formula; space group; case; theory; remark; result; observed
YSc₄AlGaN₇; Cm, monoclinic; -; PBE; -; calculated band gap 0.41 eV; -
CdPbSnSe₃; P3m1, trigonal; -; LAK; -; reciprocal of the direction-averaged inverse hole effective mass 0.653 m0; -
Ga2Si2O7; P-1; -; r2SCAN; -; formation energy per atom -2.56 eV/atom; -
HfTi₂N₃; P3̄m1, trigonal; -; PBE; -; calculated band gap 0.00 eV; -
ordered PdSi₀.₂₅Ge₀.₇₅; I4mm, tetragonal; -2.4% uniaxial strain along [100], other dimensions held; PBE; -; "electronic DOS in a window of about ±0.2 eV centered on the Fermi energy 0.264 states/eV per atom; strain energy Es 7.011 meV atom⁻¹; uniaxial stress σ (positive in tension) -6.109 GPa"; -
BaLuHgF₇; I4mm, tetragonal; -; DD-r2SCANH with spin-orbit coupling; -; smallest vertical gap relative to the band gap Eg, both from DD-r2SCANH 0.10 eV; -
CuCoF₆; C2/m, monoclinic; -; r2SCAN+U; -; volume 12.1 A^3/atom; -
BaSbBr; Pnma, orthorhombic; -; r2SCAN; -; "crystallographic density Dx 5.18 g/cm^3; E_compound − E_competing phases 69 meV atom⁻¹; E_coh 3.64 eV/atom"; -
ThSi; Fm3̄m, cubic; -; r2SCAN; -; bulk resistivity at room temperature 31.2 μΩ·cm; -
BaIn6; R-3m; -; r2SCAN; -; "bandwidth of hyperbolic dispersion 0.00 eV; metric chroma (C*) 1; L* colour parameter 87; a* 0.00; CIELAB b* 1; smallest principal plasma frequency ħω_p 3.03 eV"; -
PbPdF6; R-3; -; r2SCAN; -; "max. atomic moment 1.38 μB; μ_0M_s 0.00 T; magnetic energy difference ΔE = E_other − EFM (lowest-energy other order) -17 meV per magnetic atom"; -
SnS, doped with 10^20.3 cm⁻³ Na, grown at 700 °C with anion share 1; -; -; HSE (33% exact exchange) defect energies in mass action; -; "log₁₀(p/cm⁻³) 20.30; log10 of the solubility limit in cm⁻³ 20.22; dopant chemical potential relative to saturation 0.0373 eV"; -
GdCo₄B₄; P4₂/nmc, tetragonal; +1.2% uniaxial strain along [110]; PBE; -; volume 9.9 A^3/atom; -
In₃SnPSe₃; P3m1, trigonal; -; rev-vdW-DF2; -; volume 29.1 A^3/atom; -
NbI3Br; C2; -; r2SCAN+rVV10; -; formation energy per atom -0.70 eV/atom; -
SrGe2; Cmmm; -; r2SCAN; -; volume 25.6 A^3/atom; SrGe2 (P-3m1): volume = 25.11 Å³/atom (diffraction)
face-centered cubic Au; -; -2% biaxial strain in the (001) plane; PBEsol; -; bulk resistivity at room temperature 2.3 μΩ·cm; unstrained Au (fcc, Fm-3m): resistivity = 2.19 μΩ cm (273 K)
Ni₂RuZnGa₂; Amm2, orthorhombic; -; r2SCAN; -; "E_compound − E_competing phases 10 meV atom⁻¹; D(EF) 0.28 per eV per atom"; -
Li₃Zn; Fm3̄m, cubic; -; linear response in PBEsol; -; electron-phonon interaction constant λ 0.76; -
BaHfB₂O₆; R3̄, rhombohedral; -; PET-MAD, quasi-harmonic to first order, on a structure that the potential relaxed and DFT didn't; -; "average linear thermal expansion coefficient at room temperature (machine-learning potential) 10.2 ×10⁻⁶ K⁻¹; average Grüneisen parameter at room temperature from a machine-learning potential 1.21; thermal pressure coefficient at room temperature from a machine-learning potential 2.54 MPa/K; a-axis CTE at room temperature (MLIP) 2.6 ×10⁻⁶ K⁻¹; MLIP-predicted axial thermal expansion coefficient αb at room temperature 2.6 ×10⁻⁶ K⁻¹; αc (300 K, MLIP) 25.3 ×10⁻⁶ K⁻¹"; -
ω-Zr; P6/mmm, hexagonal; -; PBEsol; -; bulk modulus B 102 GPa; bulk modulus = 104 GPa (ultrasonic interferometry at 6.9-10.9 GPa)
NaLaTiO₄; P4/nmm, tetragonal; -; r2SCAN; -; "crystallographic density Dx 4.91 g/cm^3; E_compound − E_competing phases -1 meV atom⁻¹; E_coh 6.25 eV/atom"; -
CsCdAs; P4/nmm, tetragonal; -; r2SCAN+rVV10; -; "crystallographic density Dx 5.74 g/cm^3; E_compound − E_competing phases -88 meV atom⁻¹; E_coh 2.29 eV/atom"; -
Ba₂HgTeO₆; I4/m, tetragonal; -; r2SCAN+rVV10; -; volume 15.0 A^3/atom; -
EuSeO3; R3m; -; r2SCAN; -; "max. atomic moment 6.80 μB; μ_0M_s 1.04 T; magnetic energy difference ΔE = E_other − EFM (lowest-energy other order) 2 meV per magnetic atom"; -
LiAsCl₆; R3̄, rhombohedral; -; LDA; -; reciprocal of the direction-averaged inverse hole effective mass 0.674 m0; -
BaAgF₄; Cmc2₁, orthorhombic; -; r2SCAN; -; "crystallographic density Dx 5.28 g/cm^3; E_compound − E_competing phases 20 meV atom⁻¹; E_coh 4.15 eV/atom"; -
rutile-type OsO₂; -; at 2.5 GPa; PET-OMAD-S (machine-learned potential); without LO-TO splitting; highest Γ-point phonon frequency 741 cm⁻¹; OsO2 (P42/mnm) at ambient pressure: highest zone-centre phonon = 725 cm⁻¹ (single crystal, 295 K, Raman)
antifluorite Li₂Se; Fm3̄m, cubic; -; PBE; -; volume 18.2 A^3/atom; volume = 18.05 Å³/atom (diffraction)
calcite-type MgCO₃; -; at 9 GPa; PBEsol; -; dilatation ΔV/V -6.736 %; -
anatase-type ZrO₂; -; -; PBE; -; volume 14.5 A^3/atom; ZrO2 (P21/c): volume = 11.74 Å³/atom (diffraction)
RuPtInSb; Cm, monoclinic; -1.2% biaxial strain in the (001) plane; PBEsol; -; electronic DOS in a window of about ±0.2 eV centered on the Fermi energy 0.469 states/eV per atom; -